Computed values

Calculations on titanium carbosilicide (Ti3SiC2) [P6_3/mmc] with r2SCAN yield an average atomic volume at 300 K of 12.13 Å³ per atom, a density at 300 K of 4.47 g/cm³, a bulk modulus without zero-point or thermal effects of 193 GPa, a bulk modulus of elasticity at 0 K of 188 GPa, a bulk modulus of elasticity at 300 K of 186 GPa and a Cp at 300 K of 113.4 J/(mol K). Experimentally, Ti3SiC2 (P63/mmc) has a volume of 11.96 Å³/atom (diffraction), a density of 4.51 g/cm³ (ceramic, bulk density, near fully dense, minor TiC and TiSi2, immersion), a bulk modulus of 206 GPa (diamond-anvil cell XRD) and a heat capacity of 110 J/(mol K) (ceramic, 298 K).
With PBEsol+DMFT, we obtain for Au4RhSc5 [P4/mmm] (in the Sc5RhPd4 lattice) an electronic specific heat coefficient of 17.44 mJ/(mol K²).
With r2SCAN, we obtain for Fe0.48Co0.22Si0.19P0.11 metallic glass (remark: a learned potential made the glass) a vibrational contribution to the entropy at 300 K of 3.20 k_B per atom and a zero-point energy (ZPE) of 43.3 meV atom⁻¹.
Calculations on Ti2Ni2Ir2GaAl [P-4m2] with r2SCAN yield a hull distance of 39 meV atom⁻¹, a cohesion energy of 5.70 eV/atom, a density of states at the Fermi level of 0.34 per eV per atom, a Sommerfeld constant without mass enhancement of 6.32 mJ/(mol K²), a ρ of 10.71 g/cm³ and a formation energy with SOC of -0.772 eV/atom.
With r2SCAN, harmonic, at constant volume, we obtain for InZn3Sc4 [R-3m] a Cv (r2SCAN, harmonic, T = 298 K) of 189.6 J/(mol K).
With r2SCAN, we obtain for IrMo3Ti4 [Pmmm] a hull distance of 72 meV atom⁻¹, a cohesion energy of 5.68 eV/atom, a density of states at the Fermi level of 1.11 per eV per atom, a Sommerfeld constant without mass enhancement of 21.04 mJ/(mol K²), a ρ of 9.06 g/cm³ and a formation energy with SOC of -0.335 eV/atom.
With r2SCAN+U, we obtain for MnGe2F6 [P2_1/c] a phonon entropy Sph(50 K) of 40.5 J/(mol K), a phonon entropy Sph(100 K) of 99.9 J/(mol K), a phonon entropy Sph(200 K) of 199.8 J/(mol K), a phonon entropy Sph(298 K) of 272.7 J/(mol K), a phonon entropy Sph(600 K) of 418.5 J/(mol K) and a phonon entropy Sph(1000 K) of 530.1 J/(mol K).
Calculations on Sr4Pd3Si [Pmm2] with r2SCAN yield a hull distance of 56 meV atom⁻¹, a cohesion energy of 3.60 eV/atom, a density of states at the Fermi level of 0.45 per eV per atom, a Sommerfeld constant without mass enhancement of 8.40 mJ/(mol K²) and a ρ of 5.12 g/cm³.
With r2SCAN, we obtain for Sc2CBi [R-3m] a hull distance of 10 meV atom⁻¹, a cohesion energy of 5.26 eV/atom, a density of states at the Fermi level of 0.28 per eV per atom, a Sommerfeld constant without mass enhancement of 2.64 mJ/(mol K²), a ρ of 6.84 g/cm³ and a formation energy with SOC of -0.755 eV/atom.
Calculations on Cu4As [I4/m] with r2SCAN yield a hull distance of 62 meV atom⁻¹, a cohesion energy of 3.63 eV/atom, a density of states at the Fermi level of 0.30 per eV per atom, a Sommerfeld constant without mass enhancement of 3.55 mJ/(mol K²) and a ρ of 8.73 g/cm³.
With r2SCAN, we obtain for Ni3Fe4 [P-1] a hull distance of 29 meV atom⁻¹, a cohesion energy of 4.72 eV/atom, a density of states at the Fermi level of 0.69 per eV per atom, a Sommerfeld constant without mass enhancement of 11.34 mJ/(mol K²) and a ρ of 8.39 g/cm³.
Calculations on BaGe6N8 [Imm2] with r2SCAN yield a Cv(50 K) of 44 J/(mol K), a Cv(100 K) of 112 J/(mol K), a Cv(200 K) of 206 J/(mol K), a Cv(298 K) of 262 J/(mol K), a Cv(600 K) of 334 J/(mol K) and a Cv(1000 K) of 358 J/(mol K).
Calculations on a (001) thin film of Al12Cr (thickness ~8 Å, Ga replacing the outermost Al atoms) with PBEsol+DMFT yield an electronic specific heat coefficient of 20.10 mJ/(mol K²).
With r2SCAN, harmonic, we obtain for Mn8FeGe7N16 [P-4] a zero-point energy (r2SCAN) of 73.0 meV atom⁻¹ and a S_vib(298 K, r2SCAN) of 570 J/(mol K).
With PBEsol+DMFT, we obtain for a (100) film of CaFeNiAs2 (about 8 Å thick) (remark: not the ground state) an electronic specific heat coefficient of 30.870 mJ/(mol K²).
Calculations on YSc2Ag [P4mm] with r2SCAN yield a hull distance of 63 meV atom⁻¹, a cohesion energy of 3.86 eV/atom, a density of states at the Fermi level of 0.86 per eV per atom, a Sommerfeld constant without mass enhancement of 8.12 mJ/(mol K²) and a ρ of 4.83 g/cm³.